tetragonal MgH<sub>2</sub> by LDA => formation energy per atom -0.30 eV per atom [observed: formation enthalpy -75.3 kJ/mol, or -0.26 eV/atom (rutile)]
monoclinic rubidium cobalt protactinium oxide (Rb<sub>3</sub>Co<sub>2</sub>PaO<sub>6</sub>) (No. 12) by r2SCAN+U => formation energy per atom -2.11 eV per atom
tetragonal Pd<sub>2</sub>AgZn<sub>2</sub> intermetallic (No. 127) by r2SCAN => formation energy per atom -0.39 eV per atom
monoclinic Ba<sub>2</sub>Pb intermetallic (No. 12) by HSE06 => formation energy per atom -0.63 eV per atom [observed: Ba2Pb (Pnma): formation enthalpy -201 kJ/mol, or -0.694 eV/atom]
orthorhombic Nb<sub>3</sub>Cr<sub>2</sub>In intermetallic (No. 51) by r2SCAN => formation energy per atom 0.04 eV per atom
trigonal Te<sub>2</sub>Se (No. 164) by r2SCAN+rVV10 => formation energy per atom 0.06 eV per atom
Na3Li8CuAl12O24 (P1) by HSE06 => formation energy per atom -2.72 eV per atom
CsCl-type ScIr by vdW-DF2 => formation energy per atom -1.18 eV per atom [observed: formation enthalpy -179.4 kJ/mol (powder, direct synthesis calorimetry)]
TiWSe2Te2 (P-6m2) by r2SCAN+rVV10 => formation energy per atom -0.57 eV per atom
hexagonal cobalt telluride (CoTe<sub>2</sub>) (No. 186) by r2SCAN+rVV10 => formation energy per atom -0.16 eV per atom [observed: CoTe2 (Pnnm): formation enthalpy -19.5 kcal/mol (measured at 603-723 K, corrected to 298 K with estimated heat capacity change, emf cell)]
Cs3Sb2I9 (P-3m1) by PBE => formation energy per atom -0.91 eV per atom
cubic PdPtCu<sub>4</sub> intermetallic (No. 216) by r2SCAN => formation energy per atom -0.07 eV per atom
tetragonal YTiIr intermetallic (No. 129) by r2SCAN => formation energy per atom -0.78 eV per atom
Mg2Bi3As (C2) by r2SCAN => formation energy per atom -0.18 eV per atom
Au2Cd3In (P3m1) by r2SCAN => formation energy per atom -0.14 eV per atom
ordered HgS0.25Se0.25Te0.5 (R3m, no. 160) by r2SCAN => formation energy per atom -0.19 eV per atom